Computed values

Na2CoSi4O10 (P-1, No. 2) / r2SCAN+U / B/G ratio: 1.51 / longitudinal acoustic velocity: 5.99 km/s / shear sound velocity: 3.55 km/s / mean acoustic wave velocity: 3.93 km/s / θ_D: 501 K / minimal lattice thermal conductivity (k_min): 1.3 W/(m K)
sulvanite-type Cu3NbTe4, evaluated at temperature T = 300 K / r2SCAN+rVV10 / κ_L: 5.7 W/(m K) / monoisotopic lattice thermal conductivity: 5.8 W/(m K) / phonon thermal conductivity for a grain size of 100 nm: 2.9 W/(m K) / lattice component of thermal diffusivity: 3.7 mm²/s / ρc_v: 1.54 MJ/(m³ K) / mode-heat-capacity-weighted average anharmonic linewidth as a percentage of frequency: 1.0
bismuth indium telluride (BiIn2Te4) (P4/nnc, No. 126) / r2SCAN+rVV10 and r2SCAN / electron polaron coupling constant α: 0.745 / stabilisation energy of the electron polaron: 11 meV / electron polaron mass: 0.36 m₀ / hole Fröhlich coupling constant: 0.955 / hole polaron binding energy: 15 meV / polaron effective mass m_p* (holes): 0.59 m₀
intermetallic Sc2AlTl (Fm-3m, No. 225) / DFT-HSE06 / heat of formation: -0.35 eV/atom
intermetallic SrEuTl2 (P4/mmm, No. 123) / DFT-r2SCAN / calculated bandgap: 0.00 eV
Cd4As2I3 (Pa-3, No. 205) / MS2 / volume: 30.8 Å³ per atom [measured: volume 30.46 Å³/atom (diffraction)]
TeSeO4 (C2, No. 5) / MACE-MPA-0+D3(BJ) (machine-learned potential) / highest Γ-point phonon frequency of the simulation cell: 761.0 cm⁻¹ / energy per atom referenced to the Pmmn atomic arrangement: -14.01 meV atom⁻¹
aluminum oxide (Pbcn, No. 60), (101)-oriented surface, O-terminated, with Al beneath / DFT-r2SCAN / E_surf: 1.97 J m-2 [measured: Al2O3 (phase not stated): mean surface energy 0.905 J/m² (face)]
GaAl2(PO4)3 (C2), holes / HSE06+SOC (remark: The holes are so heavy that they may hop rather than move in bands, which the calculation assumes) / Seebeck coefficient α for a doping density of 1e+18/cm³ at 600 K: 836 uV/K / Seebeck coefficient α for a doping density of 1e+19/cm³ at 600 K: 638 uV/K / Seebeck coefficient α for a doping density of 1e+20/cm³ at 600 K: 440 uV/K / Seebeck coefficient α for a doping density of 1e+21/cm³ at 600 K: 241 uV/K
C13H16FN5O2S2 (P-1, No. 2) / r2SCAN+rVV10 / effective hole mass along a direction tilted 17° from the normal to the b–c plane: 12 m₀ / m_h* (3° from b): 27 m₀
α-lithium nitridoborate / DFT-r2SCAN / bulk modulus B: 75 GPa
lithium copper iodide (Li4CuI5) (R3m, No. 160) / r2SCAN+SOC / electronic band gap at the r2SCAN+SOC level: 2.31 eV
TiNb3S6Se2 (R-3m, No. 166) / PET-OMAD-S (machine-learned potential) / Hill shear modulus: 30.11 GPa / VRH Young's modulus: 77.20 GPa / C11: 93.81 GPa / C12: 38.06 GPa / C13: 39.37 GPa / C33: 111.3 GPa
intermetallic La3Mg (C2/m, No. 12) / DFT-r2SCAN / Drude plasma frequency: 3.55 eV / r.m.s. Fermi speed: 4.14 ×10⁵ m/s / bulk resistivity × electron mean free path: 17.0 ×10⁻¹⁶ Ω m² / lowest free-carrier plasma energy: 2.88 eV / ħω_p (max): 3.93 eV / figure of merit ρλ along the optimal transport axis: 13.2 ×10⁻¹⁶ Ω m²
Sr3MnSnO7 (I4mm) / DFT-HSE06 / calculated smallest valence-to-conduction band separation at the same k-point: 1.80 eV / calculated energy gap including spin-orbit interaction: 1.80 eV
intermetallic Ag4Sn (C2/m, No. 12) / GAM (remark: doubtful) / D(E) averaged from about 0.2 eV below to about 0.2 eV above E_F: 0.279 states/eV per atom